Task: estimate the r²SCAN result for orthorhombic GaAu3Sr2 [Pmm2].
Answer: a-axis lattice constant 4.040 Å, b 4.638 Å and unit-cell parameter c 8.073 Å

Task: estimate the r²SCAN result for orthorhombic NiTiGe [Pnma].
Answer: a-axis lattice constant 6.229 Å, b 3.724 Å, unit-cell parameter c 7.092 Å, ρ 7.235 g/cc, average nearest-neighbor distance ⟨dNN⟩ 2.436 Å and shortest Ge–neighbor distance in the first coordination shell 2.353 Å
Measurements on it find a = 6.244, b = 3.747, c = 7.147 Å (powder, experimental cell quoted from ICSD 53862, on the paper's own axes) and a density of 7.11 g/cm³ (NiTiSi type, 293 K, X-ray density, X-ray diffraction).

Q: What does r2SCAN+D3(BJ) give for As_S (site 5 of 5) in monoclinic ordered ZrS1.25Se0.25Te0.5 [Pm] (1 out of 15)?
A: The a-axis lattice constant is 9.107 Å, the b is 3.737 Å, the unit-cell parameter c is 9.033 Å, the average distance from the dopant site to its 3 nearest neighbors is 2.642 Å and the relative change in mean atomic volume is -0.653 %.

Q: What does r²SCAN give for rhombohedral Ag3AsO3 [R3c]?
A: The a-axis lattice constant is 8.066 Å, the unit-cell parameter c is 10.57 Å, the ρ is 7.471 g/cc, the average nearest-neighbor distance ⟨dNN⟩ is 1.980 Å and the mean bond length at the As site for 3-fold coordination is 1.761 Å.

Q: What does r²SCAN give for Ge_Ta in orthorhombic VTaO5 [Pnma] (1 out of 4)?
A: The a-axis lattice constant is 11.77 Å, the b is 5.481 Å, the unit-cell parameter c is 6.881 Å, the average distance from the dopant site to its 6 nearest neighbors is 1.867 Å and the relative change in mean atomic volume is -3.576 %.

Q: What does r²SCAN give for rhombohedral InKC2O6 [R-3] ((0001)-plane biaxial strain: +1.6%)?
A: The a-axis lattice constant is 5.042 Å, the unit-cell parameter c is 18.11 Å, the ρ is 3.422 g/cc, the average nearest-neighbor distance ⟨dNN⟩ is 1.519 Å, the shortest K–neighbor distance in the first coordination shell is 2.731 Å and the longest K–X distance (X = first-shell neighbor) is 2.731 Å.

Q: What does r²SCAN give for Cd substituting for Al in Nb4AlC3 [P63/mmc] (16.7% Cd)?
A: The a-axis lattice constant is 3.143 Å, the unit-cell parameter c is 24.42 Å, the average distance from the dopant site to its 12 nearest neighbors is 3.054 Å and the relative change in mean atomic volume is 0.658 %.

Task: estimate the AM05 result for delta-MoN [P63mc].
Answer: a-axis lattice constant 5.671 Å and unit-cell parameter c 5.611 Å
In the lab, MoN (P63mc) shows a = 5.725, c = 5.608 Å (hexagonal, superstructure cell with doubled axes).